{"compound": "ordered Hg0.5Cd0.5S", "space_group": "P-4m2, no. 115", "system": "temperature: 300, grain: 50", "method": "Boltzmann equation in PET-MAD, on a structure that the potential relaxed and DFT didn't", "mean lattice thermal conductivity at 300 K by the Boltzmann equation in a learned potential [W/(m K)]": 0.89, "lattice thermal conductivity in its best direction at 300 K by the Boltzmann equation in a learned potential [W/(m K)]": 1.01, "lattice thermal conductivity in its worst direction at 300 K by the Boltzmann equation in a learned potential [W/(m K)]": 0.66, "ratio of the best direction's lattice thermal conductivity to the worst's at 300 K by the Boltzmann equation in a learned potential": 1.53, "mean lattice thermal conductivity with one isotope of each element at 300 K by the Boltzmann equation in a learned potential [W/(m K)]": 0.90, "mean width of the phonons, as a share of their frequency, at 300 K by the Boltzmann equation in a learned potential [%]": 7.31}
{"compound": "ordered Rb0.5Na0.5MoO2", "space_group": "R-3m, no. 166", "system": "temperature: 300", "method": "Boltzmann equation in PET-OMat, on a structure that the potential relaxed and DFT didn't", "mean lattice thermal conductivity at 300 K by the Boltzmann equation in a learned potential [W/(m K)]": 10.31, "lattice thermal conductivity in its best direction at 300 K by the Boltzmann equation in a learned potential [W/(m K)]": 14.23, "lattice thermal conductivity in its worst direction at 300 K by the Boltzmann equation in a learned potential [W/(m K)]": 2.48, "ratio of the best direction's lattice thermal conductivity to the worst's at 300 K by the Boltzmann equation in a learned potential": 5.75, "mean lattice thermal conductivity with one isotope of each element at 300 K by the Boltzmann equation in a learned potential [W/(m K)]": 10.78, "mean width of the phonons, as a share of their frequency, at 300 K by the Boltzmann equation in a learned potential [%]": 1.93}
{"compound": "zinc-blende InAs", "system": "temperature: 300, grain: 20", "method": "Boltzmann equation in PET-MAD, on a structure that the potential relaxed and DFT didn't", "mean lattice thermal conductivity at 300 K by the Boltzmann equation in a learned potential [W/(m K)]": 23.73, "lattice thermal conductivity in its best direction at 300 K by the Boltzmann equation in a learned potential [W/(m K)]": 23.73, "lattice thermal conductivity in its worst direction at 300 K by the Boltzmann equation in a learned potential [W/(m K)]": 23.73, "ratio of the best direction's lattice thermal conductivity to the worst's at 300 K by the Boltzmann equation in a learned potential": 1.00, "mean lattice thermal conductivity with one isotope of each element at 300 K by the Boltzmann equation in a learned potential [W/(m K)]": 23.77, "mean width of the phonons, as a share of their frequency, at 300 K by the Boltzmann equation in a learned potential [%]": 1.28, "measured": "thermal conductivity 30 W/(m K) (300 K)"}
{"compound": "GaCuNi4Ti5Ge4", "space_group": "R3m, no. 160", "system": "temperature: 300", "method": "Boltzmann equation in PET-MAD, on a structure that the potential relaxed and DFT didn't", "mean lattice thermal conductivity at 300 K by the Boltzmann equation in a learned potential [W/(m K)]": 12.94, "lattice thermal conductivity in its best direction at 300 K by the Boltzmann equation in a learned potential [W/(m K)]": 14.36, "lattice thermal conductivity in its worst direction at 300 K by the Boltzmann equation in a learned potential [W/(m K)]": 10.11, "ratio of the best direction's lattice thermal conductivity to the worst's at 300 K by the Boltzmann equation in a learned potential": 1.42, "mean lattice thermal conductivity with one isotope of each element at 300 K by the Boltzmann equation in a learned potential [W/(m K)]": 13.65, "mean width of the phonons, as a share of their frequency, at 300 K by the Boltzmann equation in a learned potential [%]": 0.51}
{"compound": "NbLiO2", "space_group": "P63/mmc, no. 194", "system": "temperature: 300, grain: 20", "method": "Boltzmann equation in PET-MAD, on a structure that the potential relaxed and DFT didn't", "mean lattice thermal conductivity at 300 K by the Boltzmann equation in a learned potential [W/(m K)]": 13.46, "lattice thermal conductivity in its best direction at 300 K by the Boltzmann equation in a learned potential [W/(m K)]": 17.83, "lattice thermal conductivity in its worst direction at 300 K by the Boltzmann equation in a learned potential [W/(m K)]": 4.71, "ratio of the best direction's lattice thermal conductivity to the worst's at 300 K by the Boltzmann equation in a learned potential": 3.79, "mean lattice thermal conductivity with one isotope of each element at 300 K by the Boltzmann equation in a learned potential [W/(m K)]": 13.54, "mean width of the phonons, as a share of their frequency, at 300 K by the Boltzmann equation in a learned potential [%]": 2.19}
{"compound": "MgBi4Si3O13", "space_group": "P63, no. 173", "system": "temperature: 300", "method": "Boltzmann equation in PET-MAD, on a structure that the potential relaxed and DFT didn't", "mean lattice thermal conductivity at 300 K by the Boltzmann equation in a learned potential [W/(m K)]": 1.14, "lattice thermal conductivity in its best direction at 300 K by the Boltzmann equation in a learned potential [W/(m K)]": 1.28, "lattice thermal conductivity in its worst direction at 300 K by the Boltzmann equation in a learned potential [W/(m K)]": 1.08, "ratio of the best direction's lattice thermal conductivity to the worst's at 300 K by the Boltzmann equation in a learned potential": 1.18, "mean lattice thermal conductivity with one isotope of each element at 300 K by the Boltzmann equation in a learned potential [W/(m K)]": 1.15, "mean width of the phonons, as a share of their frequency, at 300 K by the Boltzmann equation in a learned potential [%]": 4.85}
{"compound": "WRh2O6", "space_group": "P42/mnm, no. 136", "system": "temperature: 300", "method": "Boltzmann equation in PET-MAD, on a structure that the potential relaxed and DFT didn't", "mean lattice thermal conductivity at 300 K by the Boltzmann equation in a learned potential [W/(m K)]": 21.81, "lattice thermal conductivity in its best direction at 300 K by the Boltzmann equation in a learned potential [W/(m K)]": 23.58, "lattice thermal conductivity in its worst direction at 300 K by the Boltzmann equation in a learned potential [W/(m K)]": 18.27, "ratio of the best direction's lattice thermal conductivity to the worst's at 300 K by the Boltzmann equation in a learned potential": 1.29, "mean lattice thermal conductivity with one isotope of each element at 300 K by the Boltzmann equation in a learned potential [W/(m K)]": 21.96, "mean width of the phonons, as a share of their frequency, at 300 K by the Boltzmann equation in a learned potential [%]": 0.92}
{"compound": "Al3LaSrO7", "space_group": "P21, no. 4", "system": "temperature: 300", "method": "Boltzmann equation in PET-MAD, on a structure that the potential relaxed and DFT didn't", "mean lattice thermal conductivity at 300 K by the Boltzmann equation in a learned potential [W/(m K)]": 2.91, "lattice thermal conductivity in its best direction at 300 K by the Boltzmann equation in a learned potential [W/(m K)]": 3.24, "lattice thermal conductivity in its worst direction at 300 K by the Boltzmann equation in a learned potential [W/(m K)]": 2.70, "ratio of the best direction's lattice thermal conductivity to the worst's at 300 K by the Boltzmann equation in a learned potential": 1.20, "mean lattice thermal conductivity with one isotope of each element at 300 K by the Boltzmann equation in a learned potential [W/(m K)]": 2.91, "mean width of the phonons, as a share of their frequency, at 300 K by the Boltzmann equation in a learned potential [%]": 2.32}
{"compound": "Sc2SnS5", "space_group": "C2/m", "system": "temperature: 300", "method": "Boltzmann equation in PET-MAD, on a structure that the potential relaxed and DFT didn't", "mean lattice thermal conductivity at 300 K by the Boltzmann equation in a learned potential [W/(m K)]": 1.47, "lattice thermal conductivity in its best direction at 300 K by the Boltzmann equation in a learned potential [W/(m K)]": 2.24, "lattice thermal conductivity in its worst direction at 300 K by the Boltzmann equation in a learned potential [W/(m K)]": 1.05, "ratio of the best direction's lattice thermal conductivity to the worst's at 300 K by the Boltzmann equation in a learned potential": 2.13, "mean lattice thermal conductivity with one isotope of each element at 300 K by the Boltzmann equation in a learned potential [W/(m K)]": 1.48, "mean width of the phonons, as a share of their frequency, at 300 K by the Boltzmann equation in a learned potential [%]": 3.04}
{"compound": "HfO2", "space_group": "P42/mnm, no. 136", "system": "temperature: 300", "method": "Boltzmann equation in PET-OMat, on a structure that the potential relaxed and DFT didn't", "mean lattice thermal conductivity at 300 K by the Boltzmann equation in a learned potential [W/(m K)]": 21.24, "lattice thermal conductivity in its best direction at 300 K by the Boltzmann equation in a learned potential [W/(m K)]": 26.92, "lattice thermal conductivity in its worst direction at 300 K by the Boltzmann equation in a learned potential [W/(m K)]": 18.40, "ratio of the best direction's lattice thermal conductivity to the worst's at 300 K by the Boltzmann equation in a learned potential": 1.46, "mean lattice thermal conductivity with one isotope of each element at 300 K by the Boltzmann equation in a learned potential [W/(m K)]": 21.35, "mean width of the phonons, as a share of their frequency, at 300 K by the Boltzmann equation in a learned potential [%]": 1.61, "measured": "HfO2 (monoclinic, P21/c): thermal conductivity 1.67 W/(m K) (311 K)"}
{"compound": "TiPt2O6", "space_group": "C2/m, no. 12", "system": "temperature: 300", "method": "Boltzmann equation in PET-MAD, on a structure that the potential relaxed and DFT didn't", "mean lattice thermal conductivity at 300 K by the Boltzmann equation in a learned potential [W/(m K)]": 28.83, "lattice thermal conductivity in its best direction at 300 K by the Boltzmann equation in a learned potential [W/(m K)]": 53.32, "lattice thermal conductivity in its worst direction at 300 K by the Boltzmann equation in a learned potential [W/(m K)]": 14.01, "ratio of the best direction's lattice thermal conductivity to the worst's at 300 K by the Boltzmann equation in a learned potential": 3.80, "mean lattice thermal conductivity with one isotope of each element at 300 K by the Boltzmann equation in a learned potential [W/(m K)]": 29.04, "mean width of the phonons, as a share of their frequency, at 300 K by the Boltzmann equation in a learned potential [%]": 1.77}
{"compound": "SnZn2As2I2", "space_group": "P-4m2, no. 115", "system": "temperature: 300", "method": "Boltzmann equation in PET-MAD, on a structure that the potential relaxed and DFT didn't", "mean lattice thermal conductivity at 300 K by the Boltzmann equation in a learned potential [W/(m K)]": 4.86, "lattice thermal conductivity in its best direction at 300 K by the Boltzmann equation in a learned potential [W/(m K)]": 7.09, "lattice thermal conductivity in its worst direction at 300 K by the Boltzmann equation in a learned potential [W/(m K)]": 0.41, "ratio of the best direction's lattice thermal conductivity to the worst's at 300 K by the Boltzmann equation in a learned potential": 17.44, "mean lattice thermal conductivity with one isotope of each element at 300 K by the Boltzmann equation in a learned potential [W/(m K)]": 4.91, "mean width of the phonons, as a share of their frequency, at 300 K by the Boltzmann equation in a learned potential [%]": 1.25}
{"compound": "CuCsO", "space_group": "Cmcm, no. 63", "system": "temperature: 300", "method": "Boltzmann equation in PET-MAD, on a structure that the potential relaxed and DFT didn't", "mean lattice thermal conductivity at 300 K by the Boltzmann equation in a learned potential [W/(m K)]": 1.04, "lattice thermal conductivity in its best direction at 300 K by the Boltzmann equation in a learned potential [W/(m K)]": 1.87, "lattice thermal conductivity in its worst direction at 300 K by the Boltzmann equation in a learned potential [W/(m K)]": 0.51, "ratio of the best direction's lattice thermal conductivity to the worst's at 300 K by the Boltzmann equation in a learned potential": 3.70, "mean lattice thermal conductivity with one isotope of each element at 300 K by the Boltzmann equation in a learned potential [W/(m K)]": 1.05, "mean width of the phonons, as a share of their frequency, at 300 K by the Boltzmann equation in a learned potential [%]": 7.74}
{"compound": "Ga2ZnO4", "space_group": "Fd-3m, no. 227", "system": "temperature: 300", "method": "Boltzmann equation in PET-MAD, on a structure that the potential relaxed and DFT didn't", "mean lattice thermal conductivity at 300 K by the Boltzmann equation in a learned potential [W/(m K)]": 21.06, "lattice thermal conductivity in its best direction at 300 K by the Boltzmann equation in a learned potential [W/(m K)]": 21.06, "lattice thermal conductivity in its worst direction at 300 K by the Boltzmann equation in a learned potential [W/(m K)]": 21.06, "ratio of the best direction's lattice thermal conductivity to the worst's at 300 K by the Boltzmann equation in a learned potential": 1.00, "mean lattice thermal conductivity with one isotope of each element at 300 K by the Boltzmann equation in a learned potential [W/(m K)]": 21.51, "mean width of the phonons, as a share of their frequency, at 300 K by the Boltzmann equation in a learned potential [%]": 1.61, "measured": "thermal conductivity 22.9 W/(m K) (single crystal, 295 K, 2-omega method)"}